Simulation summary

zinc-blende indium(III) phosphide by HSEsol → static dielectric constant 11.9; vs lab value: static permittivity 12.61 (infrared optical data)
Ba3 O6 Pu1 (P21/c, #14) by r2SCAN+U → largest spin moment within a sphere 2.14 μB, best other order less best altermagnet -1.4 meV per magnetic atom
P21/m Pt6Si5(001) on F-43m GaN(110) by r2SCAN+rVV10 → shortest distance across 1.79 Å, interface dipole 0.80 eV
Ba3 O9 Ru2 Sr1 (P-3m1, #164) by r2SCAN → highest phonon frequency 788 cm-1, mean phonon frequency 291 cm-1, Debye temperature of the mean phonon frequency 559 K, widest phonon gap 54 cm-1, zero point energy 54.2 meV/atom, isochoric specific heat at 298 K 0.363 J/(g K)
Zn6S5Se (P31m) by HSE06 → calculated smallest direct gap 3.140 eV
Co4 Ga1 Mn3 (I4/mmm, #139) by r2SCAN → magnetisation 1.55 T, spin polarisation at Fermi level 72 %
Cd1 Cu2 Ge1 S2 Te2 (C2, #5) by HSE06 → calculated band gap 1.04 eV
Ca2 I1 O6 Rb1 (R-3, #148) by r2SCAN+D4 → static dielectric constant 8.5